Simulation summary

RbMnBr₄ (rubidium manganese bromide) (No. 15); r2SCAN+U+rVV10; site moments (Mn): 4.01 μB
MnN₂F₄ (No. 12); r2SCAN+U+rVV10; site moments (Mn): 2.38 μB
Sc₃NbCo₄ intermetallic (No. 139); r²SCAN; site moments (Nb): -0.31 μB; site moments (Co): 1.27 μB
MnCoZnGa intermetallic (No. 121); r²SCAN; site moments (Zn): -0.04 μB; site moments (Ga): -0.07 μB
Sc6FeIn2 (P-62m); r²SCAN; site moments (Fe): -2.24 μB; site moments (In): -0.04 μB
Li2WF6 (P42/mnm); r2SCAN+U; site moments (W): 0.93 μB
AgCu₂PuCl₈ (silver copper plutonium chloride) (No. 2); r2SCAN+U+rVV10; site moments (Ag): 0.08 μB; site moments (Cu): 0.29 μB
Fe₂Sc₂O₇ (iron scandium oxide) (No. 227); r2SCAN+U; site moments (Fe): 3.56 μB
RbCaMnCl5 (C2/c); r2SCAN+U+rVV10; site moments (Mn): 4.35 μB
RuCl₂F (No. 71); r2SCAN+rVV10; site moments (Ru): 0.60 μB; site moments (F): 0.10 μB
EuF3 (Pnma); r²SCAN; site moments (Eu): 5.91 μB
ordered Ti₃In₀.₇₅Ga₀.₂₅ (No. 123); r²SCAN; site moments (Ga): -0.09 μB
Ba₈RhPd₂In intermetallic (No. 10); r²SCAN; site moments (In): 0.10 μB
Rh₂HfGa intermetallic (No. 225); r²SCAN; site moments (Rh): 0.19 μB
K₄FeSe₄ (potassium iron selenide) (No. 137); r2SCAN+rVV10; site moments (Fe): 3.21 μB; site moments (Se): 0.05 μB
KPu₂Br₈ (potassium plutonium bromide) (No. 2); r2SCAN+rVV10; site moments (Pu): 4.38 μB
V₂NbSe₂S₄ (No. 156); r2SCAN+rVV10; site moments (Nb): 0.48 μB
Fr₂NaNpCl₆ (francium sodium neptunium chloride) (No. 225); r2SCAN+U; site moments (Np): 3.69 μB
La5RuAg4 (P4/mmm); r²SCAN; site moments (Ru): 0.50 μB
Co₂MnTe₆ (cobalt manganese telluride) (No. 12); r2SCAN+rVV10; site moments (Co): -0.06 μB; site moments (Mn): 3.38 μB
Mn2FeSnN (P4/mmm); r²SCAN; site moments (Fe): 2.44 μB; site moments (N): 0.03 μB
CoPdPt2 (R-3m); r²SCAN; site moments (Co): 2.22 μB; site moments (Pd): 0.31 μB; site moments (Pt): 0.33 μB
cupric selenate (CuSeO₄) (No. 15); r2SCAN+U; site moments (Cu): 0.72 μB [experiment: CuSeO4 (Pnma): ordered moment 0.9 μB (for Cu, give or take 0.1, at 7.2 K, by neutron diffraction, on a powder)]
MnNi₆Ge (manganese nickel germanide) (No. 123); r²SCAN; site moments (Mn): 3.55 μB